First-principles data

When monoclinic Na₂Mn(SeO₄)₂·2H₂O (P2₁/c) is calculated with r2SCAN+U, the energy above hull (E_hull) is 1 meV per atom and the calculated density is 3.29 g/cm^3. Measurements on it find a density of 3.25 g/cm³ (pycnometry). We ran r2SCAN + SOC on free holes in triclinic CaO₅Si₂ (P1̄) and found that its maximum power factor per unit relaxation time (PF/τ) at room temperature is 8.0 ×10¹⁰ W/(m K² s), its maximum power factor per unit relaxation time (PF/τ) at 600 K is 11 ×10¹⁰ W/(m K² s) and its maximum power factor per unit relaxation time (PF/τ) at 900 K is 12 ×10¹⁰ W/(m K² s). When amorphous Sc0.6Zr0.4O1.7 on Si is calculated with r2SCAN (remark: a learned potential made the glass; this method failed its lab check), the mass density of the insulator is 4.376 g/cm^3 and the ε∞ of the gate dielectric is 4.329. When rhombohedral Ca₆MgNi (R3̄m) is calculated with r2SCAN, the interband ε2 at 0.5 eV is 104, the interband ε2 at 0.75 eV is 54, the interband ε2 at 1 eV is 23, the interband ε2 at 1.25 eV is 16, the interband ε2 at 1.5 eV is 9.3 and the interband ε2 at 2 eV is 4.4. We ran r2SCAN on orthorhombic Co₆Dy₃Sn₅ (Immm) and found that its G-modulus is 56 GPa and its modulus of elasticity is 143 GPa. When Ba8AuAs5 (I-4) is calculated with r2SCAN+rVV10, the average QTAIM charge of Ba is 1.26 e, the average QTAIM charge of Au is -0.97 e and the average QTAIM charge of As is -1.83 e. When a vacant S site in α-yttrium sulfide fluoride (P4/nmm) is calculated with HSE06 (remark: further charges may be stable), the (2+/+) charge transition level above the VBM is 2.19 eV, the (2+/+) charge transition level below the CBM is 0.09 eV, the (+/0) charge transition level above the VBM is 2.26 eV and the (+/0) charge transition level below the CBM is 0.02 eV. When substitutional Ti on the Al site in 4H-aluminium nitride (Wyck. 2a, frac. coords. 0 0 0, most defect-favoring growth limit) is calculated with r2SCAN with HSE06 band edges, the formation energy at the VBM for charge state +1 is -1.69 eV, the formation energy at the VBM for charge state 0 is 2.32 eV, the formation energy at the VBM for charge state -1 is 7.31 eV and the formation energy at the VBM for charge state -2 is 12.97 eV. We ran r2SCAN+rVV10 on triclinic C₁₆H₁₅NOS (P1) and found that its conduction-band effective mass at 5° to the b direction is 2.0 mₑ and its electron effective mass m* along a direction tilted 12° from the reciprocal axis a* is 2.9 mₑ. When monoclinic La₃S₈Y₄ (C2/m) is calculated with r2SCAN, the DOS at the Fermi level is 0.35 per eV per atom. When tetragonal Zr₂Si (dizirconium silicide) (I4/mcm) is calculated with PBEsol, the average volume per atom is 18.9 Å^3/atom. Experiment gives Zr2Si (I4/mcm) a volume of 19.29 Å³/atom (diffraction). We ran r2SCAN+rVV10 on monoclinic Bi₃Sb₂ (Cm) and found that its intraband plasma frequency is 0.73 eV, its √⟨v_F²⟩ is 4.36 ×10⁵ m/s, its product of electrical resistivity ρ and carrier mean free path λ is 439 ×10⁻¹⁶ Ω m², its ωp,min is 0.67 eV, its largest principal plasma frequency is 0.81 eV and its product of bulk resistivity and mean free path (ρ0λ) along the optimal axis is 349 ×10⁻¹⁶ Ω m². When Cl on O's site in scheelite-type BaMoO4 (I41/a) is calculated with r2SCAN with HSE06 band edges, the zero-phonon line for hole capture in charge state 0 is 3.64 eV, the relaxation energy for hole capture in charge state 0 is 0.89 eV, the avg. phonon energy (h⁺ capture at q = 0) is 75 meV, the lower bound on the electron–phonon coupling strength (Huang–Rhys S) for hole capture at defect charge 0 is 11.9, the classical barrier for nonradiative hole capture in charge state 0 is 2.11 eV and the luminescence peak if a centre of charge 0 captures a hole radiatively is 2.74 eV. When Ga2B2P3Sb (R3m) is calculated with LDA, the electron effective mass is 0.35 mₑ. When monoclinic MoO₄Zr (C2/m) is calculated with r2SCAN+U, the per-axis rms displacement of Zr atoms from equilibrium at 0 K is 0.035 Å, the per-axis rms displacement of Mo atoms from equilibrium at 0 K is 0.031 Å and the per-axis rms displacement of O atoms from equilibrium at 0 K is 0.055 Å. When tetragonal InLaMg₂Pt (I4mm) is calculated with r2SCAN, the intraband plasma frequency is 4.95 eV, the √⟨v_F²⟩ is 6.66 ×10⁵ m/s, the product of electrical resistivity ρ and carrier mean free path λ is 13.8 ×10⁻¹⁶ Ω m², the ωp,min is 3.59 eV, the largest principal plasma frequency is 5.51 eV and the product of bulk resistivity and mean free path (ρ0λ) along the optimal axis is 11.2 ×10⁻¹⁶ Ω m². We ran r2SCAN on orthorhombic MoTa₂Zr (Immm) and found that its reflectivity at 450 nm is 50 %, its reflectivity at 550 nm is 51 %, its reflectivity at 633 nm is 57 % and its reflectivity at 650 nm is 57 %. We ran r2SCAN's bands fitted to HSE06's (with spin-orbit coupling) on tetragonal Be₄CdTe₅ (I4̄) (temperature: 900, bands: hse06, carriers: electrons, doping: 19) and found that its bandgap of the input band structure (HSE06 with SOC) is 2.54 eV. We ran r2SCAN+rVV10 on K2AgRhBr6 (P-3m1) and found that its energy above hull (E_hull) is 33 meV per atom, its cohesive energy Ec is 3.04 eV per atom and its calculated density is 4.20 g/cm^3. When tetragonal Ba₂MoO₆Ti (I4/mmm) is calculated with r2SCAN+U, the principal component of the electric field gradient at the barium site is 1.96 ×10²¹ V/m², the η of the EFG at Ba is 0.00, the magnitude of the Ba quadrupole coupling constant is 11.2 MHz, the highest zero-field quadrupole resonance frequency of the Ba nuclei is 5.58 MHz, the principal component of the electric field gradient at the titanium site is -2.56 ×10²¹ V/m² and the η of the EFG at Ti is 0.00. We ran r2SCAN+rVV10 on C13H17ClN2O (P-1) and found that its C44 is 7.4 GPa, its C55 is 3.9 GPa, its C66 is 3.7 GPa, its C14 is 0.8 GPa, its C15 is 0.1 GPa and its C16 is -0.8 GPa. When monoclinic BaTeO₃ (barium tellurite) (P2₁/m) is calculated with B3LYP, the theoretical band gap is 4.31 eV. Measurements on it find a band gap of 3.7 eV (powder, diffuse reflectance). When trigonal Cl₉Cs₃Pu₂Sr (P3̄m1) is calculated with r2SCAN+U, the local magnetic moment on Pu is 5.46 μB. We ran r2SCAN on tetragonal BeHgS₂ (I4̄2d) (temperature: 300 K) and found that its third-order force as a percentage of the second-order force for classical thermal displacements is 20, its % of heat-carrying phonon scattering from 4ph processes is 24 and its tunnelling contribution as a percentage of thermal conductivity is 9. When MgFe2O3 (C2/m) is calculated with r2SCAN+SOC (remark: not the ground state), the magnetic moment per atom is 0.00 μB/atom. When orthorhombic Au₅FePd₆ (010) (Cmmm) (d_slab = 17.9 Å) is calculated with SevenNet-0 (machine-learned potential), the γ_surf is 1.05 J m⁻². We ran optB88-vdW on spherocobaltite (cobalt(II) carbonate) and found that its average volume per atom is 9.3 Å^3/atom. Experimentally, CoCO3 (R-3c) has a volume of 9.39 Å³/atom (diffraction). We ran r2SCAN on orthorhombic MgO₆PdTe (013) (Pnc2) (remark: may be polar) and found that its γ_surf is 1.33 J m⁻². We ran r2SCAN on Zn4SSe3 (P3m1) (-0.5% biaxial strain in the (0001) plane) and found that its lowest ω_opt(Γ) (< 0 if imaginary) is 44.69 cm^-1, its ε∞ (isotropic average) is 6.067 and its isotropically averaged refractive index n(λ → ∞) is 2.463. When Pr2O2(CN2) (P-3m1) is calculated with r2SCAN (remark: 4f moments left out), the magnetic moment per atom is 0.00 μB/atom. When half-Heusler AuBiCa is calculated with MACE-MPA-0 (machine-learned potential), the lowest ω_opt(Γ) (< 0 if imaginary) is 89.08 cm^-1. We ran vdW-DF-C09 on orthorhombic CdSbTl (010) (Pnma) (d_slab = 4.9 Å) (remark: doubtful: it includes the strain energy of another functional's geometry) and found that its γ_surf is 0.58 J m⁻².